## PrMn2Si2 (ThCr2Si2 type, I4/mmm, 10 atoms per cell, powder, X-ray diffraction)
Experimental results
unit cell volume: 171.6 Å³, or 17.16 Å³ per atom

## PuAl2 (Cu2Mg type, Fd-3m, Z = 8)
Experimental results
unit cell volume: 480.2 Å³, or 20.01 Å³ per atom

## Ni (hcp, P63/mmc, 2 atoms per cell, 298 K)
Experimental results
unit cell volume: 21.82 Å³, or 10.91 Å³ per atom

## UB4 (ThB4 type, P4/mbm, 20 atoms per cell, X-ray diffraction)
Experimental results
unit cell volume: 199.4 Å³, or 9.97 Å³ per atom

## LaNi5 (P6/mmm, 6 atoms per cell, powder, Debye-Scherrer X-ray diffraction)
Experimental results
unit cell volume: 86.77 Å³, or 14.46 Å³ per atom

## ScPO4 (tetragonal, I41/amd, 24 atoms per cell)
Experimental results
unit cell volume: 250.8 Å³, or 10.45 Å³ per atom

## BaGe5 (Imma, Z = 4, 293 K, diffraction)
Experimental results
unit cell volume: 557.7 Å³, or 23.24 Å³ per atom

## K6HgSe4 (hexagonal, P63mc, Z = 2)
Experimental results
unit cell volume: 732.7 Å³, or 33.31 Å³ per atom

## RbCa2Nb3O10 (P4/mmm, 16 atoms per cell, 298 K, diffraction)
Experimental results
unit cell volume: 222 Å³, or 13.88 Å³ per atom

## Zn2Mg (MgZn2 type (C14), P63/mmc, 12 atoms per cell)
Experimental results
unit cell volume: 200.8 Å³, or 16.73 Å³ per atom

## Na2Mg2Si6O15 (Cmce, 200 atoms per cell, diffraction)
Experimental results
unit cell volume: 2543 Å³, or 12.71 Å³ per atom

## Sr3HoRhO6 (R-3c, hexagonal axes, 66 atoms per cell, powder X-ray diffraction)
Experimental results
unit cell volume: 933.3 Å³, or 14.14 Å³ per atom

## AgAsN4S6O2F6 (Pcca, 80 atoms per cell, diffraction)
Experimental results
unit cell volume: 1395 Å³, or 17.44 Å³ per atom

## SnO2 (rutile, P42/mnm, 6 atoms per cell)
Experimental results
unit cell volume: 70.69 Å³, or 11.78 Å³ per atom

## GeBi2Te4 (trigonal, R-3m, hexagonal axes, 21 atoms per cell, XRD)
Experimental results
unit cell volume: 666.1 Å³, or 31.72 Å³ per atom

## C14H6Ag2N2NiO10 (P-1, 35 atoms per cell, 298 K, diffraction)
Experimental results
unit cell volume: 389.1 Å³, or 11.12 Å³ per atom